DFT results

* BiFeB₂O₆ in R-3, #148: HSE06 electronic permittivity 4.44, refractive index 2.11, birefringence 0.085, reflectance below the gap 0.127, electronic polarisability 13.8 Å³ per formula unit
* aluminum monotelluride in R3m, #160: HSE06 electronic permittivity 7.04, refractive index 2.65, birefringence 0.355, reflectance below the gap 0.205, electronic polarisability 9.98 Å³ per formula unit
* Sc₂MnNiO₆ in P2₁/c, #14: HSE06 electronic permittivity 5.54, refractive index 2.35, birefringence 0.076, reflectance below the gap 0.163, electronic polarisability 14.2 Å³ per formula unit
* lanthanum oxyselenide in I4/mmm, #139: r²SCAN electronic permittivity 5.55, ionic permittivity 19.4, refractive index 2.36, birefringence 0.133, reflectance below the gap 0.163, electronic polarisability 14.9 Å³ per formula unit
* CdEr₂S₄ in Fd-3m, #227: HSE06 electronic permittivity 5.29, refractive index 2.30, birefringence 0.000, reflectance below the gap 0.155, electronic polarisability 24.4 Å³ per formula unit
* MgZn(SO4)2 in P21/c: HSE06 electronic permittivity 2.59, refractive index 1.61, birefringence 0.013, reflectance below the gap 0.054, electronic polarisability 11.3 Å³ per formula unit
* NbAgK₂S₄ in Fddd, #70: r²SCAN and r²SCAN+rVV10 (remark: has imaginary modes) electronic permittivity 4.23, refractive index 2.06, birefringence 0.300, reflectance below the gap 0.120, electronic polarisability 26.7 Å³ per formula unit, highest polar longitudinal frequency 448 cm-1
* hibonite (calcium hexaaluminate): HSE06 electronic permittivity 3.04, refractive index 1.74, birefringence 0.004, reflectance below the gap 0.073, electronic polarisability 28.2 Å³ per formula unit; vs measured: refractive index = 1.7 (single crystal, approximate, 1-2% Nd)
* vacancy-ordered double perovskite rubidium hexaiodoplatinate: r²SCAN and r²SCAN+rVV10 (remark: has imaginary modes) electronic permittivity 5.37, ionic permittivity 3.22, refractive index 2.32, birefringence 0.000, reflectance below the gap 0.158, electronic polarisability 49.4 Å³ per formula unit
* Cr₃NaO₈ in C2/m, #12: HSE06 electronic permittivity 3.90, refractive index 1.97, birefringence 0.251, reflectance below the gap 0.107, electronic polarisability 18.4 Å³ per formula unit
* CaCu3Ti4O12 in Im-3: r²SCAN and HSE06 electronic permittivity 5.83, ionic permittivity 132, refractive index 2.41, birefringence 0.000, reflectance below the gap 0.171, electronic polarisability 29.7 Å³ per formula unit; vs measured: electronic permittivity = 6.5 (perovskite-derived cubic, single crystal, infrared reflectivity fit); CaCu3Ti4O12 (Im-3): refractive index = 2.85 (film, at 532 nm)
* pyrochlore V₂Lu₂O₇ in Fd-3m, #227: HSE06, on the structure from r²SCAN+U electronic permittivity 5.55